DFT results

compound; space group; system; measured; method; volume [Å³ per atom]
Ag1 Al1 Au6; P4/mmm, tetragonal; -; -; r2SCAN meta-GGA; 17.1
Ag2 K1 S4 Sb1; I222, orthorhombic; treated as non-magnetic; Ag2 K1 S4 Sb1 (I-42m): volume 25.01 Å³/atom (diffraction); r2SCAN meta-GGA; 25.6
Ga2 Si1 Te1; I-42d, tetragonal; -; -; HSE06+D3; 24.9
VMn3Ga2C2; P3m1; -; -; HSE06 hybrid DFT; 12.0